DFT results

[optB86b-vdW] MnBr2 (manganese bromide) (space group C2/m, No. 12): theoretical energy gap = 1.56 eV [measured: MnBr2 (P-3m1): band gap 4.4 eV (film, 1 layer, 1.7 K, scanning tunnelling spectroscopy)]
[GGA-PBEsol] LaPt2P (space group Cmmm, No. 65): theoretical energy gap = 0.00 eV